With hybrid DFT (HSE06), we obtain for CsMgPuF$_6$ (Imma) a calculated E$_{gap}$ of 3.98 eV.
With hybrid DFT (HSE06), we obtain for HgIn$_4$As$_4$S (R3m) (lattice parameters set to HgIn$_4$As$_4$Se values) a calculated E$_{gap}$ of 0.21 eV.
Calculations on Pd3Ni3GeSi5 (P4mm) (-3.6% uniaxial strain along [110]) with MGGAC yield a calculated E$_{gap}$ of 0.00 eV.
With HSE03+SOC, we obtain for Sc$_2$Si (Cmcm) a calculated E$_{gap}$ of 0.00 eV.
Calculations on InS (indium monosulfide) (I4/mmm) with hybrid DFT (HSE06) yield a calculated E$_{gap}$ of 0.60 eV. Measurements on InS (Pnnm) find a band gap of 1.9 eV (single crystal, 300 K, optical measurements).
With WC, we obtain for La2ScAlO6 (C2/m) a calculated E$_{gap}$ of 3.90 eV.
Calculations on CaZn$_2$Sb$_2$ (P$\bar{3}$m1) with HSE06 with spin-orbit coupling yield a calculated E$_{gap}$ of 0.24 eV. When it is measured, the band gap is 0.26 eV (polycrystal, thermal gap from the Seebeck maximum).
With hybrid DFT (HSE06), we obtain for SrSn$_2$P$_2$ (R$\bar{3}$m) a calculated E$_{gap}$ of 0.10 eV.